crystal  symmetry  case  method  remark  result  experiment
LaY5NiCuGe4(010) surface  #13  -  RPBE  -  adsorption energy of whole N2 in RPBE -1.33 eV  -
Ni7PtSi8  P-1  (11-2) surface, no spin  r²SCAN  -  surface energy 1.77 J/m2  -
CaCoMnGe2  #119  -  r²SCAN  doubtful; without LO-TO splitting  top optical phonon 261 cm-1  -
Ba3Bi2TeO9  #165  -  r2SCAN+D4  -  volume 16.4 Å³/atom  volume = 16.41 Å³/atom (diffraction)
Ta2TiSiC4  #156  -  PBEsol  without LO-TO splitting  top optical phonon 715 cm-1  -
Pnma CaSc2O4(001) on Pm-3m LaAlO3(110)  -  -  r2SCAN+rVV10 with HSE06 band edges  -  valence offset (film less substrate) 0.06 eV; conduction offset (film less substrate) 0.38 eV  -
LaRu2SiAs  #107  pressurized to 6 GPa  r²SCAN  -  lowest optical phonon at the zone centre (negative if imaginary) 128.0 cm⁻¹  -
SrZn2F6  #12  neutral Cu at an interstitial site, 36-atom supercell  BEEF-vdW  -  computed widest gap near the Fermi level 1.737 eV; computed gap between filled and empty levels 0.000 eV  -
AcP3N6  #72  -  r²SCAN  -  distance to the next valence band 0.39 eV  -
ZnVSF5(100) surface  #2  outermost layer a half layer of F, subsurface a half layer of F, a half layer of V, a half layer of F, F, a half layer of F and S  r²SCAN  -  moment within spheres of topmost atoms (V) 0.74 μB  -
AsOF  #9  -  r2SCAN+rVV10 and r2SCAN  -  elastic constant (C44) 11.1 GPa; elastic constant (C55) 3.7 GPa; elastic constant (C66) 3.6 GPa; elastic constant (C15) 2.0 GPa; elastic constant (C25) -0.7 GPa; elastic constant (C35) -4.3 GPa  -
Pr2GeBr2  P-3m1  -  r2SCAN+rVV10 shifted to the HSE06 gap  -  refractive index at long wavelengths 3.61; electronic permittivity 13.1; refractive index at 589 nm 2.23; birefringence at long wavelengths 1.183; birefringence at 589 nm 1.576; onset of direct absorption at 1 per μm 0.72 eV  -